Calculated properties

Q: What does r2SCAN give for Ca2InGaN2 (P4mm) (under 9 GPa pressure)?
A: The electronic DOS in a window of about ±0.2 eV centered on the Fermi energy is 0.125 states/eV per atom.

Q: What does r2SCAN+rVV10 give for TlSbBr4 (C2/c)?
A: The per-atom electron population of the occupied Br(4p) states is 5.3 and the centroid of the occupied Br 4p PDOS (E_VBM = 0) is -1.78 eV.

Q: What does r2SCAN+U give for Cu2NiTcO4 (P-1)?
A: The ρ_calc is 6.39 g/cm³ and the energy above the lowest-energy combination of other phases is 6 meV atom⁻¹.

Task: estimate the r2SCAN result for BaY2Si3O10 (P21/m).
Answer: bulk modulus K 100 GPa

Q: What does HSE06 give for LaAu2InO4 (C2/m)?
A: The ρ_calc is 8.634 g/cm³, the avg. NN distance rNN is 2.079 Å, the lattice parameter a is 12.27 Å, the b lattice parameter is 3.623 Å, the lattice parameter c is 6.253 Å and the β angle of the conventional unit cell is 99.88 deg.

Measurements on HoCo3B2 (P6/mmm) find a saturation moment per atom of 1.627 μB (magnetization at 4.2 K up to 7 T).
Task: estimate the LDA+U result for HoCo3B2 (P6/mmm).
Answer: magnetization M 0.67 Bohr magnetons per atom

Task: estimate the r2SCAN+rVV10 result for Ni2ZnAs2 (R3m).
Answer: calculated bandgap energy 0.00 eV

Q: What does r2SCAN give for Ca2LuY2Co5C5 (P-4m2)?
A: The ρ_calc is 5.65 g/cm³, the energy above the lowest-energy combination of other phases is 88 meV atom⁻¹, the cohesive energy per atom is 5.43 eV/atom and the electronic DOS g(EF) is 0.46 per eV per atom.